Formula  Space group  System  experimental value  Functional  Result
Al3 In1 Sb4  P-43m  -  -  DFT-PBEsol  average linear CTE at 300 K 4.274 ppm/°C; Gruneisen gamma at 300 K 0.520; heat capacity C_p at 300 K 185.68 J/(mol K); absolute entropy at 298.15 K 288.08 J/(mol K)
sodium hydride (NaH)  Fm-3m  at 6 GPa  NaH (Fm-3m) at ambient pressure: linear thermal expansion coefficient = 64 10⁻⁶/K (295 K, quoted from Handbook of Physical Quantities), heat capacity = 36.39 J/(mol K) (298 K); NaH (cubic, Fm-3m) at ambient pressure: standard entropy = 40 J/(mol K) (298 K)  DFT-PBEsol  average linear CTE at 300 K 15.84 ppm/°C; Gruneisen gamma at 300 K 0.974; heat capacity C_p at 300 K 30.92 J/(mol K); absolute entropy at 298.15 K 31.82 J/(mol K)
elpasolite Cs2NaYF6  Fm-3m  -  -  PET-OMAD-S (machine-learned potential)  lowest optical-branch frequency at the BZ center (negative for an imaginary mode) 58.95 cm-1; average linear CTE at 300 K 31.56 ppm/°C; Gruneisen gamma at 300 K 1.613; heat capacity C_p at 300 K 240.1 J/(mol K); absolute entropy at 298.15 K 358.9 J/(mol K)
Li3 Na5 Nb8 O24  R3  -  -  a learned potential, harmonic, at constant volume, on a structure that the potential relaxed and DFT didn't  harmonic heat capacity at 298 K by a learned potential 768 J/(mol K)
Ba4 Rh6 Sb6 Sr1  Im-3m  -  -  a learned potential, quasi-harmonic to first order, at constant pressure, on a structure that the potential relaxed and DFT didn't  C_p at 300 K (MLIP) 418 J/(mol K)
Cu1 Li1 Se1  P4/nmm  element: Cu  -  r2SCAN, harmonic, at constant volume  C_V(298 K) from r2SCAN harmonic phonons 70.5 J/(mol K)
A15 trichromium silicide (Cr3Si)  -  -  linear thermal expansion coefficient = 10.5 10⁻⁶/K (293 to 1343 K), heat capacity = 90.16 J/(mol K) (298.15 K), standard entropy = 86.3 J/(mol K) (298 K)  PET-OMAD-S (machine-learned potential)  lowest optical-branch frequency at the BZ center (negative for an imaginary mode) 216.0 cm-1; average linear CTE at 300 K 6.720 ppm/°C; Gruneisen gamma at 300 K 1.565; heat capacity C_p at 300 K 85.20 J/(mol K); absolute entropy at 298.15 K 78.20 J/(mol K)
Sn1 Te4 Th1 Tl2  C2/m  -  -  PBEsol, harmonic  upper bound over lower bound of the lowest phononic bandgap from DFT-PBEsol (taken as 1 without a gap) 1; PBEsol zero-point energy 13.8 meV/atom; vibrational entropy at 298 K (PBEsol) 428.8 J/(mol K)